First-principles data

Calculations on the (332) La4As3 surface (space group I-43d, cubic) with r2SCAN+rVV10 yield a γ_surf of 1.13 J/m2. With r2SCAN shifted to the HSE06 gap, we obtain for Na3In3TcO8 (space group R-3m, rhombohedral) a direct absorption edge (α = 1 μm⁻¹) of 3.32 eV, a computed absorption onset relative to the band gap of 0.39 eV, a direct absorption edge (α = 10 μm⁻¹) of 4.92 eV, an absorption coefficient at 589 nm from direct transitions of 0.00 per μm and an ideal solar cell efficiency for a 0.5 μm thick absorber with direct absorption only of 2.2 %. Calculations on Ba2Mg4AgIn3 (space group P-4m2, tetragonal) with r2SCAN yield an electronic density of states at the Fermi level N(EF) of 0.47 per eV per atom. With r2SCAN, we obtain for Zr4IrCu3 (space group R-3m, rhombohedral) (remark: metallic, and in good metals electrons carry most of the heat) a ratio of bulk modulus to shear modulus of 3.65, a longitudinal speed of sound of 4.64 km/s, a shear wave velocity of 2.08 km/s, a mean sound velocity vm of 2.35 km/s, a ΘD of 269 K and a κ_min of 0.73 W m-1 K-1. With r2SCAN+rVV10, we obtain for Fr2NaInBr6 (space group Fm-3m, cubic) an electron effective mass m* of 0.36 mₑ. Calculations on L12 Mg3In with r2SCAN yield a shear modulus of 23.7 GPa, a Young's modulus E of 60.4 GPa, a Poisson's coefficient ν of 0.27, a crystal density of 3.51 g/cm3, a K of 44.6 GPa and a universal anisotropy index (5G_V/GR + KV/KR − 6) of 0.00. With PBEsol, we obtain for Sc2InSi2 (space group P4/mbm, tetragonal) an elastic stiffness constant C33 of 161.1 GPa, an elastic stiffness constant C44 of 82.87 GPa, a maximum phonon frequency at Γ (simulation cell) of 435.9 cm^-1, a Hill-averaged Poisson ratio of 0.231, a longitudinal sound speed in the polycrystalline material of 6.162 km/s and a vt (polycrystal) of 3.647 km/s. Calculations on Bi2TeS2 (space group R-3m, rhombohedral) with r2SCAN+rVV10 yield an electron effective mass in the ab plane of 0.16 mₑ and a c-axis electron effective mass of 0.70 mₑ. Calculations on Ca3Au2Ga9 (space group Immm, orthorhombic) with r2SCAN yield a mean net atomic charge of Ca from Bader analysis of 1.36 e, a mean net atomic charge of Au from Bader analysis of -0.98 e and a mean net atomic charge of Ga from Bader analysis of -0.24 e. With r2SCAN+rVV10, we obtain for CaLaAgTeSe2 (space group Cmcm, orthorhombic) a formation energy per atom of -1.60 eV per atom. With SevenNet-l3i5 (machine-learned potential), we obtain for Rh5CuAl4 (space group P4/mmm, tetragonal) a lowest Γ-point phonon frequency excluding acoustic modes (imaginary reported as negative) of 62.09 cm^-1. Calculations on CuAlTe2 (space group I-42d) (temperature: 300) with Boltzmann equation in r2SCAN+rVV10 yield a r2SCAN BTE lattice thermal conductivity at 300 K, averaged over x, y and z of 11.01 W m-1 K-1, a lowest directional κL at 300 K (r2SCAN, phonon BTE) of 10.77 W m-1 K-1, a ratio of maximum to minimum directional lattice thermal conductivity at 300 K from the Boltzmann transport equation with the r2SCAN functional of 1.03, an average phonon broadening relative to mode frequency at 300 K from the BTE with the r2SCAN functional of 0.93 % and a Wigner coherence term as a fraction of the total lattice thermal conductivity at 300 K (r2SCAN, Boltzmann transport) of 1.00 %. As measured, it has a thermal conductivity of 5.6 W/(m K) (300 K, less the electrons' part).